First-principles data

* K3Te2S (P-62m): r2SCAN+rVV10 energy above hull 34 meV/atom, cohesive energy 2.83 eV/atom, density 2.97 g/cm³, formation energy with spin-orbit coupling -1.019 eV/atom
* ordered Rb0.5Li0.5Br (Immm), at a pressure of 1.5 GPa: GGA-PBEsol volume 28.3 Å³ per atom; vs experiment: Rb0.5Li0.5Br (Cmcm) at ambient pressure: volume 31.56 Å³/atom (diffraction)
* ordered Sr0.5Ca0.5As (P-62m): HSE06 + SOC undoped Seebeck coefficient (a, 300 K) 829 μV/K, undoped Seebeck coefficient (a, 600 K) 511 μV/K, undoped Seebeck coefficient (a, 900 K) 398 μV/K, undoped Seebeck coefficient (c, 300 K) -834 μV/K, undoped Seebeck coefficient (c, 600 K) -522 μV/K, undoped Seebeck coefficient (c, 900 K) -402 μV/K
* Na2TeI6 (R-3): r2SCAN+rVV10 volume 38.2 Å³ per atom